DFT results

[DD-r²SCANH] paratellurite (TeO2), -1% uniaxial strain along [001]: calculated minimum direct energy gap = 4.774 eV [observed: unstrained TeO2 (alpha-TeO2 (paratellurite), P41212): smallest direct gap = 3.79 eV (powder, diffuse reflectance spectroscopy)]
[GFN1-xTB (tight binding)] PbTi3O7 (space group P21/m), -1.5% uniaxial strain along [010]: calculated minimum direct energy gap = 1.559 eV
[vdW-DF3-opt1] WMoS4 (space group Cmm2, #35): calculated minimum direct energy gap = 1.626 eV [observed: Mo0.5W0.5S2 (alloy, P63/mmc): smallest direct gap = 1.86 eV (300 K, A exciton transition energy, exciton binding not added)]
[DFT-HSE06] RbMgBi (space group P4/nmm, #129), -2.25% biaxial strain in the (110) plane, other dimensions held: calculated minimum direct energy gap = 1.069 eV, strain energy = 5.848 meV per atom, mean in-plane normal stress in the tension-positive convention = -1.239 GPa
[DFT-HSE06] ScNbPt2Sn2 (space group Pmn21), (100) surface, 4.4 Å film: calculated minimum direct energy gap = 0.478 eV
[LC-ωPBE] Sc2Al3BN6 (space group R3, #146), +2% biaxial strain in the (0001) plane: calculated minimum direct energy gap = 9.859 eV
[DFT-HSE06] Ga3AlN2P2 (space group Cm, #8): calculated minimum direct energy gap = 0.954 eV
[DFT (LDA)] Hf2Pt2TlSb (space group I-42d, #122): calculated minimum direct energy gap = 0.761 eV
[DFT-HSE06] Ba2LuPO6 (space group Fm-3m, #225): calculated minimum direct energy gap = 6.293 eV
[LAK] CaSe (space group R-3m, #166): calculated minimum direct energy gap = 2.900 eV [observed: CaSe (phase not stated): smallest direct gap = 4.9 eV (2 K, at X)]
[HSE06+D3] Cu2TeBr6 (space group R-3), -2.4% uniaxial strain along [1-100]: calculated minimum direct energy gap = 2.564 eV, strain energy = 1.261 meV per atom
[vdW-DF2] Be2CuAlTe4 (space group I-42m), at 4.5 GPa: calculated minimum direct energy gap = 1.931 eV
[PBE0] RhBr3 (space group C2/m, #12): calculated minimum direct energy gap = 3.374 eV
[optB88-vdW] Ga2ScB3N6 (space group P-62m, #189): calculated minimum direct energy gap = 1.319 eV
[r²SCAN+rVV10] Hg2MgSeTe2 (space group Cm, #8): calculated minimum direct energy gap = 0.447 eV
[B1WC] CsInBr2 (space group R-3m, #166), +2.25% biaxial strain in the (0001) plane: calculated minimum direct energy gap = 3.756 eV, strain energy = 1.387 meV per atom, mean in-plane normal stress in the tension-positive convention = 0.308 GPa
[DD-RSH-CAM] bromoform (CHBr3) (space group P63): calculated minimum direct energy gap = 7.191 eV
[r²SCAN+D3(BJ)] BSe, 2D form: calculated minimum direct energy gap = 3.613 eV
[HSE12] Ba2GeNAs (space group P21/m, #11), (010) surface, 8.4 Å film: calculated minimum direct energy gap = 1.075 eV
[DFT-HSE06] Ge4SPoTe2 (space group Fmm2), +2.4% biaxial strain in the (001) plane, other dimensions held: calculated minimum direct energy gap = 0.671 eV, strain energy = 8.366 meV per atom, mean in-plane normal stress in the tension-positive convention = 1.959 GPa
[DFT-HSE06] PbCd2Se3 (space group C2/c, #15), (010) surface, 18.5 Å film: calculated minimum direct energy gap = 1.294 eV
[DFT-PBEsol] Al4PAs2Sb (space group R3m, #160), at 1.5 GPa: calculated minimum direct energy gap = 0.662 eV
[B3LYP] InGaSeTe (space group P-6m2): calculated minimum direct energy gap = 0.897 eV
[HISS+SOC] HgCd2S2Se (space group R3m, #160), on the lattice of HgMg2S2Se: calculated minimum direct energy gap = 1.378 eV
[PBE0-1/3] C30H18 (space group P21/c, #14), at 4 GPa: calculated minimum direct energy gap = 4.174 eV
[DFT-HSE06] SnGe6Si (space group R3m, #160) (remark: doubtful): calculated minimum direct energy gap = 0.230 eV
[DFT-HSE06] MgBeSn2P2As2 (space group P1), +3% biaxial strain in the (001) plane, other dimensions held: calculated minimum direct energy gap = 1.317 eV, strain energy = 17.88 meV per atom, mean in-plane normal stress in the tension-positive convention = 3.832 GPa
[DFT-HSE06] BeO (space group I4/m): calculated minimum direct energy gap = 8.352 eV [observed: BeO (P63mc): band gap = 10.6 eV]
[DFT-PBEsol] CsAgCl2 (space group Cmcm), (001) surface, 8.3 Å film: calculated minimum direct energy gap = 2.713 eV
[evGW@r²SCAN] Li2CaSi (space group F-43m, #216): calculated minimum direct energy gap = 1.719 eV
[DFT (LDA)] C6H9N3S2 (space group P21, #4): calculated minimum direct energy gap = 1.675 eV
[rev-vdW-DF2] As4SO7 (space group P-1, #2), on the lattice of P4SO7: calculated minimum direct energy gap = 2.445 eV